Simulation summary

beryllium tungstate (P2$_1$/c) was studied in r2SCAN, where its volume equals 16 Å³/atom.
the calcium palladium phosphide CaPd$_2$P$_2$ (I4/mmm) was studied in optB88-vdW, where its volume equals 17 Å³/atom.
the lithium aluminum molybdenum oxide LiAlMo$_4$O$_8$ (F$\bar{4}$3m) was studied in r²SCAN+U, where its volume equals 11 Å³/atom.
Cu2Al (I4/mmm) was studied in r2SCAN, where its volume equals 12 Å³/atom.
Within r²SCAN+U+rVV10, the cobalt molybdenum chloride CoMoCl$_5$ (C222$_1$) is found to have a volume of 24 Å³/atom.
the copper zinc arsenide CuZnAs (P4/nmm) was studied in PBE, where its volume equals 16 Å³/atom.
Within PBEsol, the tantalum tungsten carbide TaWC (P3m1) is found to have a volume of 13 Å³/atom.
Within HSE06, NiCr$_2$Se$_2$S$_2$ (C2/m) is found to have a volume of 18 Å³/atom.
Within HSE06, the barium manganese nitride BaMn$_2$N$_2$ (I4/mmm) is found to have a volume of 15 Å³/atom.
KCaGa2Sn2 (P63/mmc) was studied in r2SCAN, where its volume equals 29 Å³/atom.
KLaO2 (R-3m) was studied in LDA, where its volume equals 18 Å³/atom. Experimentally, it has a volume of 18.49 Å³/atom (diffraction).
Within r2SCAN, CsLiPbTe2 (I-4m2) is found to have a volume of 40 Å³/atom.
FeIBr$_2$ (C2/c) was studied in r2SCAN, where its volume equals 28 Å³/atom.
TcO(SO$_4$) (Pna2$_1$) was studied in r2SCAN, where its volume equals 13 Å³/atom.
Eu2AlTaO6 (Fm-3m) was studied in HSE06, where its volume equals 12 Å³/atom.
ordered Si$_{0.25}$Ge$_{0.75}$O$_2$ (Immm) was studied in PET-OMAD-S (machine-learned potential), where its volume equals 9 Å³/atom.
the chromium osmium oxide CrOsO$_4$ (P2/c) was studied in r²SCAN+U, where its volume equals 10 Å³/atom.
Within PET-MAD-S 1.6 (machine-learned potential), beta-elemental tin (at 3 gigapascals) is found to have a volume of 26 Å³/atom. When Sn (I41/amd) at ambient pressure is measured, the volume is 27.06 Å³/atom (298 K, diffraction).
Within r²SCAN+rVV10, YBiTe6 (Amm2) is found to have a volume of 31 Å³/atom.
Within r2SCAN, Lu$_2$NiSn$_6$ intermetallic (Cmmm) (NSP calculation) is found to have a volume of 23 Å³/atom. In experiments on Lu2NiSn6 (Cmmm), the volume is 23.24 Å³/atom (diffraction).
the titanium tantalum nitride TiTaN$_2$ (P$\bar{6}$m2) was studied in r2SCAN, where its volume equals 10 Å³/atom.
Within r2SCAN, the scandium tantalum nitride ScTaN$_2$ (P6$_3$/mmc) is found to have a volume of 11 Å³/atom.
Within r²SCAN+rVV10, ZrTaO$_3$(BO$_3$) (R3) is found to have a volume of 11 Å³/atom.
Within r2SCAN, CaLa3P2Se2 (R-3m) is found to have a volume of 28 Å³/atom.
Within r2SCAN, the vanadium manganese cobalt arsenide VMn$_2$Co$_3$As$_3$ (Imm2) is found to have a volume of 14 Å³/atom.
zincblende Si$_{0.5}$Ge$_{0.5}$ was studied in optB86b-vdW, where its volume equals 22 Å³/atom.
Within AM05, the vanadium tantalum carbide VTaC$_2$ (P$\bar{6}$m2) is found to have a volume of 12 Å³/atom.
Th2SbN2 (I4/mmm) was studied in r2SCAN, where its volume equals 23 Å³/atom. In experiments on Th2SbN2 (I4/mmm), the volume is 22.25 Å³/atom (diffraction).
MnPO4·H2O (C2/c) was studied in r²SCAN+U, where its volume equals 10 Å³/atom. Experiment gives it a volume of 9.76 Å³/atom (diffraction).
Within PBEsol, D022 TaNi3 (I4/mmm) is found to have a volume of 12 Å³/atom. When it is measured, the volume is 12.26 Å³/atom (diffraction).
Within LDA, dizirconium silicide (I4/mcm) is found to have a volume of 18 Å³/atom. In the lab, it shows a volume of 19.29 Å³/atom (diffraction).
the calcium lanthanum carbide CaLa$_3$C (P$\bar{3}$m1) was studied in r²SCAN+rVV10, where its volume equals 32 Å³/atom.